Laboratory data

## SnO2 (rutile, P42/mnm, 6 atoms per cell, low temperature)
Experimental results
volume of the conventional unit cell: 71.49 Å³

## C6H7NOS2 (P21/c, 68 atoms per cell, 296 K, diffraction)
Experimental results
volume of the conventional unit cell: 772.8 Å³

## CoB2W2 (Immm, 10 atoms per cell, diffraction)
Experimental results
volume of the conventional unit cell: 102.6 Å³

## Li2AgBi (F-43m, Z = 4, diffraction)
Experimental results
volume of the conventional unit cell: 305.6 Å³